Calculated properties

We ran HSE06 on Cs3 F6 Y1 (space group Fm-3m) and found that its computed band gap is 7.77 eV.
We ran PBEsol on Sn1 Y1 Zn1 (space group P6₃mc) (cell parameters taken from YAuSn) and found that its mean distance to the nearest neighbour is 2.868 Å and its mean distance from the Zn site to its 7 nearest neighbours is 3.003 Å.
When Ni2 Y1 Zn3 (space group P6/mmm) is calculated with r²SCAN+rVV10, the density is 7.50 g/cm³, the energy above competing phases is -17 meV/atom, the cohesive energy is 3.61 eV/atom and the states at Fermi level is 0.56 per eV per atom.
We ran PET-MAD, quasi-harmonic to first order, on a structure that the potential relaxed and DFT didn't on I5 La4 Pb1 (space group C2/m) and found that its mean linear thermal expansion at 300 K by a learned potential is 11.0 10⁻⁶/K, its mean linear thermal expansion from 300 to 1000 K by a learned potential is 11.2 10⁻⁶/K, its mean Grüneisen parameter at 300 K by a learned potential is 0.71 and its thermal pressure coefficient at 300 K by a learned potential is 0.70 MPa/K.
When Bi2 Cs2 Pb1 Te5 (space group R3m) is calculated with HSE06, the computed least direct gap is 1.48 eV.
We ran PET-OMAD-S (machine-learned potential) on C2 Ca1 Cd1 O6 (space group R-3) and found that its volume is 11.8 Å³ per atom.
When calcite-type indium(III) borate is calculated with PBEsol, the mean electron effective mass is 0.43 electron masses.
We ran PBEsol on β-brass (CuZn) ((111) plane strained biaxially by +2%, remaining dimensions unchanged) and found that its mean distance to the nearest neighbour is 2.519 Å, its shortest distance from Cu to its first shell of neighbours is 2.519 Å and its longest distance from Cu to its first shell of neighbours is 2.564 Å.
When As3 Be3 Li1 Na2 (space group P-6m2) is calculated with r²SCAN+rVV10, the formation energy is -0.51 eV per atom.
We ran r2SCAN on Li3 N4 W2 (space group R-3m) and found that its density is 7.83 g/cm³, its cohesive energy is 5.19 eV/atom and its states at Fermi level is 0.21 per eV per atom.
Experiment gives Cu4O3 (tetragonal paramelaconite, I41/amd) a smallest direct gap of 1.65 eV (film, UV-vis transmittance and reflectance). When paramelaconite (Cu₄O₃) is calculated with r2SCAN, the computed least direct gap is 0.71 eV.
When CuAu-ordered GaAlAs2 (space group P-4m2) is calculated with PBE+D3(BJ), the volume is 23.0 Å³ per atom.